Calculations on InAlGa2S6 (space group #8) (uniaxially strained by +1.5% along [010]) with GGA-PBEsol yield an average electron effective mass of 0.17 m_e. Calculations on BaP2O3N2 (space group Pmn21) with r²SCAN yield a total magnetic moment per atom of 0.0 μB/atom. Calculations on Nb6SiB (space group #38) with r²SCAN yield a total magnetic moment per atom of 0.0 μB/atom. With r²SCAN, we obtain for NbNiGe (space group #62) a bulk modulus of 204 GPa. Calculations on Sr2Cu3O4Cl2 (space group #139) with r2SCAN+rVV10 yield a crystallographic density D_x of 4.50 g/cc and a cohesive energy of 4.57 eV atom⁻¹. Calculations on potassium tetrafluoroferrate(III) (KFeF4) (space group #63) with r2SCAN+U fit to orders, Monte Carlo yield a Néel point from a spin-model fit to magnetic orders of 153 K. In the lab, KFeF4 (Cmcm) shows a Néel temperature of 137 K. With GGA-PBE, we obtain for w-boron nitride (at 7.5 GPa) a harmonic average of the effective mass of holes over crystal directions of 0.696 m_e. With r²SCAN, we obtain for Rb2NbO3F (space group #8) a crystallographic density D_x of 4.72 g/cc and a cohesive energy of 5.26 eV atom⁻¹. With r²SCAN, we obtain for FeSi-type AuBe an imaginary part of the interband dielectric function averaged over 800–2500 nm of 40.9, an average 700–1350 nm optical absorption per particle volume for a small spherical nanoparticle in water of 2.7 μm² per μm³ and an average 400–700 nm optical absorption per particle volume for a small spherical nanoparticle in water of 18.6 μm² per μm³. Calculations on an isolated sheet of BiSbTe3 (two monolayers stacked with a 180° twist, tellurium above deeper-lying tellurium) with PBE+D3(BJ) yield a calculated min. direct gap of 0.572 eV. Calculations on Fe2Sn3Sb (space group #42) with GGA-PBE yield a crystallographic density D_x of 8.40 g/cc, an energy relative to the most stable decomposition products of 58 meV atom⁻¹, a cohesive energy of 3.62 eV atom⁻¹ and a DOS at the Fermi level of 0.55 per eV per atom. With HSE, we obtain for LaZnPO (space group P4/nmm) a calculated lowest direct bandgap of 1.43 eV. As measured, LaZnPO (P4/nmm) has a band gap of 1.5 eV (approximate). With GGA-PBEsol, we obtain for Zr3Re3SiP2 (space group #189) an average volume per atom of 15 Å³/atom. Calculations on rocksalt tin(II) sulfide with rev-vdW-DF2 yield an average volume per atom of 25 Å³/atom. Measurements on SnS (Fm-3m) find a volume of 24.39 Å³/atom (diffraction). Calculations on α-germanium monotelluride (under biaxial strain of +2% in the (0001) plane, other dimensions fixed) with B3LYP yield a calculated energy band gap of 1.4 eV. As measured, unstrained GeTe (R3m) has an optical gap of 0.5 eV. Calculations on BaCu2Ge2O7 (space group Pnma) with a learned potential, Reuss's bound at 300 K, on a structure that the potential relaxed and DFT didn't yield a Reuss-averaged bulk modulus B_R at 300 K (ML potential) of 80.6 GPa. Calculations on Rb(AsF3)(BF4) (space group #1) with r²SCAN yield a crystallographic density D_x of 3.20 g/cc, an energy relative to the most stable decomposition products of 21 meV atom⁻¹ and a cohesive energy of 4.44 eV atom⁻¹. With r²SCAN, we obtain for KNbWO6 (space group #160) a total magnetic moment per atom of 0.0 μB/atom. With r²SCAN, we obtain for MoAlN2 (space group #156) a crystallographic density D_x of 5.634 g/cc, a nearest-neighbor distance averaged over all atoms of 1.905 Å, a lattice parameter along the a axis of 2.993 Å, a c of 5.733 Å and a mean Mo-site bond distance (CN = 4) of 2.075 Å. With PBEsol+SOC, we obtain for lithium iodide (LiI) (space group #221) (remark: doubtful: it includes the strain energy of another functional's geometry) a heat of formation of -1.1 eV atom⁻¹. Experimentally, LiI (cubic, Fm-3m) has a formation enthalpy of -270.3 kJ/mol (298 K). Calculations on ZnBe2Cl6 (space group Ibam) with HSE yield a calculated energy band gap of 6.8 eV. With r²SCAN, we obtain for an isolated sheet of MnFeBr4 (ΔL/L_0 = +4% along the in-plane direction orthogonal to a shortest lattice vector, other dimensions clamped) a largest local magnetic moment (spin contribution) of 4.481 Bohr magnetons. Calculations on LiTlO2 (space group #141) with SCAN yield an average volume per atom of 12 Å³/atom. Calculations on Te18Cl2 (space group #5) with r2SCAN+D4 yield a total magnetic moment per atom of 0.0 μB/atom. Calculations on rock-salt BaS (space group Fm-3m) (+2% biaxial strain in the (001) plane) with GGA-PBE (remark: doubtful) yield an average electron effective mass of 0.45 m_e. With r2SCAN+U, we obtain for NiAcF6 (space group #12) a calculated energy band gap of 0.8 eV. With r2SCAN+rVV10, we obtain for Rb3AuSn4 (space group #59) a G of 9 GPa and a Young's modulus of 22 GPa. Calculations on lithium peroxide (Li2O2) (space group #187) with r²SCAN yield a total (electronic + ionic) dielectric constant of 9. With r2SCAN+rVV10, we obtain for KYAs2O7 (space group #5) a crystallographic density D_x of 3.89 g/cc, an energy relative to the most stable decomposition products of 43 meV atom⁻¹ and a cohesive energy of 5.04 eV atom⁻¹. Calculations on cubic zinc telluride with vdW-DF-C09 yield a harmonic average of the effective mass of holes over crystal directions of 0.183 m_e. When ZnTe (F-43m) is measured, the hole mass is 0.65 m_e (zincblende, 300 K). Calculations on LiGaGe-type lithium zinc antimonide with HSE yield a calculated energy band gap of 0.9 eV. Calculations on ordered Mg0.5Zn0.5Se (space group #186) with GGA-PBEsol yield a bulk modulus of 55 GPa.